Simulation summary

Formula	Space group	System	Theory	Remark	Result	experiment
monoclinic In1 Mn1 S5 Sn2	P21	-	r2SCAN+rVV10	-	formation energy relative to the convex hull 111 meV per atom; energy of cohesion 3.78 eV per atom; mass density 4.35 g/cc; ΔHf (incl. SOC) -0.617 eV per atom	-
tetragonal Ge1 S8 V4(110) surface	I-4m2	top layer 2 S, then 2 S and 2 V	r2SCAN meta-GGA	-	tensile surface stress τ averaged over in-plane directions 1.2 N/m	-
La3Pd5Si	Imma	-	r2SCAN meta-GGA	-	compression modulus 91 GPa	-
tetradymite-type Sb2Te2Se	-	T/K = 300	r2SCAN+rVV10	-	a-axis lattice thermal conductivity 2.5 W/m-K; lattice thermal conductivity κl in the b direction 2.5 W/m-K; lattice thermal conductivity κl in the c direction 0.66 W/m-K	-
orthorhombic Eu1 Y3	Imm2	-	r2SCAN meta-GGA	-	net spin moment 0.00 μB/atom	-
orthorhombic Ca7 In3 N2	Cmmm	-	r2SCAN meta-GGA	-	wavelength at the reflectance minimum 650 nm; minimum reflectance of the dip 33 %	-
tetragonal Cu1 Ga1 Pt2 Sr1	I-4m2	-	r2SCAN meta-GGA	-	enthalpy of formation -0.68 eV per atom	-
scheelite-type ZrSiO4	-	T/K = 300	r2SCAN meta-GGA	-	phononic part of the thermal conductivity 16 W/m-K; phonon thermal conductivity of the isotopically pure crystal 17 W/m-K; lattice thermal conductivity at a grain size of 100 nm 9.9 W/m-K; lattice thermal diffusivity 5.9 mm²/s; constant-volume heat capacity 2.76 MJ/(m³ K); heat-capacity-weighted anharmonic phonon linewidth as a percentage of frequency 0.84	ZrSiO4 (zircon, I41/amd): thermal conductivity = 5.02 W/(m K) (ceramic, 298 K)
HP-KB3O5	-	-	r2SCAN meta-GGA	-	B/G 1.22; speed of sound (longitudinal) 6.98 km s⁻¹; vt 4.37 km s⁻¹; average speed of sound 4.81 km s⁻¹; Debye characteristic temperature 658 K; glass limit of κ_lat 1.8 W/m-K	-
triclinic Ba1 Hg1 O7 P2	P-1	-	r2SCAN meta-GGA	-	enthalpy of formation -2.38 eV per atom	-
hexagonal Br12 Mg3 Tl5	P-62m	-	r2SCAN+rVV10	-	ε2^inter(3 eV) 0.22; ε2^inter(5 eV) 4.1	-
In4S4TeSe	Imm2	-	r2SCAN meta-GGA	-	low-frequency dielectric constant 7.8	-
film of BeO(10-10) on LiAlGe(100)	-	-	r2SCAN+rVV10	-	work of interfacial separation 1.18 J m⁻²; shortest interfacial contact distance 1.82 angstrom; interfacial dipole energy -1.26 eV	-
monoclinic Pt7 Rh16 Ru1(021) surface	Cm	-	r2SCAN meta-GGA	-	surface energy per unit area 2.51 J m⁻²	-
Al3Ge	Fm-3m	-	PET-OMat-S (machine-learned potential)	without LO-TO splitting	highest phonon wavenumber at q = 0 (without LO–TO splitting) 229 1/cm	-
hexagonal YInO3	P63cm	-	r2SCAN meta-GGA	-	valence band edge slope dE_v/dT at 300 K with fixed lattice parameters 0.35 meV/K; zero-point shift ΔE_VBM without lattice expansion 248 meV; VB edge energy shift ΔEv at 300 K excluding lattice expansion 302 meV	-
SbB3N4	Cm	-	HLE17	doubtful: the gap is so narrow that the bands may be inverted	electron band mass 0.65 m_0	-
rhombohedral S3 Y2	R-3m	-	r2SCAN+D4	-	shear modulus G 16 GPa; Young's modulus 41 GPa	-
Ga4Se3S	P63mc	Se vacancy, site 2a at 0 0 0.36	r2SCAN+rVV10 with HSE06 band edges	-	(1-/0) thermodynamic transition level above the valence band edge 1.25 eV; (1-/0) thermodynamic transition level below the conduction band edge 0.73 eV; (2-/1-) thermodynamic transition level above the valence band edge 1.47 eV; (2-/1-) thermodynamic transition level below the conduction band edge 0.51 eV	-
La2AuGa	P4/mmm	-	r2SCAN meta-GGA	-	lightness (L*) 82; CIELAB red-green coordinate a* 0.00; CIELAB b* 2; CIE 1976 a,b chroma 2	-
Zr3CoZn	I4mm	-	r2SCAN meta-GGA	-	volume per atom 18.7 Å3/atom	-
O8 W2 Zr1	-	N atom occupying an O lattice site (N_O) (1-fold site) in a sheet, 1 of 24 replaced	r2SCAN meta-GGA	-	calculated E_gap (HOMO-LUMO) 1.127 eV	-
triclinic Re1 S4 Tc1	P-1	-	r2SCAN+rVV10 shifted to the HSE06 gap	-	refractive index in the long-wavelength limit 3.48; optical dielectric constant 12.1; n(589 nm) 4.34; long-wavelength birefringence 0.916; birefringence value (Δn) at λ = 589 nm 2.016; energy at which direct absorption first reaches 1 per micrometre 1.61 eV	-
orthorhombic As1 Ba2 Ge3 Ru4	Amm2	-	r2SCAN meta-GGA	-	EFG tensor eigenvalue Vzz for Ru 5.56 ×10²¹ V/m²; asymmetry parameter of the electric field gradient at Ru 0.02; Ru quadrupolar coupling magnitude 61.8 MHz; frequency of the uppermost Ru NQR line 18.5 MHz; EFG tensor eigenvalue Vzz for As 4.44 ×10²¹ V/m²; asymmetry parameter of the electric field gradient at As 0.30	-
monoclinic As1 Ga1 O4	P21/c	spin polarization neglected	r2SCAN+rVV10	-	volume per atom 11.8 Å3/atom	As1 Ga1 O4 (P3121): volume = 13.61 Å³/atom (173 K, diffraction)
CaYRh	I4mm	-	r2SCAN+rVV10	-	compression modulus 48 GPa	-
tetragonal La1 Mo1 O6 Sb1	P-421m	-	r2SCAN meta-GGA	-	mass density 5.29 g/cc; signed distance to the hull of all other phases (positive above) 56 meV per atom; energy of cohesion 5.67 eV per atom	-
C10Br22	P-1	-	HSE06+D3(BJ)	doubtful: the cells may differ in a second way, such as a distortion that only some of them made, so their differences needn't come from the stated change	lowest Γ-point phonon frequency excluding acoustic modes (imaginary reported as negative) 12.25 1/cm	-
monoclinic Cu1 P1 Ta2	P21/m	-	r2SCAN meta-GGA	-	intensity reflection coefficient at 450 nm 49 %; intensity reflection coefficient at 550 nm 51 %; intensity reflection coefficient at 633 nm 52 %; intensity reflection coefficient at 650 nm 53 %	-
Ho on InAlP2(001)	-	-	r2SCAN with HSE06 band edges	this method failed a lab check: a barrier's change between two contacts on one III–V crystal; this method failed a lab check: a barrier's change between two nitrides or other such compounds on Si or Ge; 4f levels left out	n-SBH 0.490 eV; p-SBH 1.74 eV	-
NaAuO2	Cmcm	at 300 K	r2SCAN meta-GGA	-	median vg of heat-carrying phonons along the direction of lowest κ 1.2 km s⁻¹; median lifetime of heat-carrying phonons along the direction of lowest thermal conductivity 7.1 ps	-
orthorhombic Mn1 O5 Sr2 Ti1	Ima2	-	r2SCAN+U, with HSE06's ε∞	-	frequency of the highest optical mode at the Γ point (LO–TO splitting included) 777 1/cm; maximum refractive index n over all polarization directions 2.12	-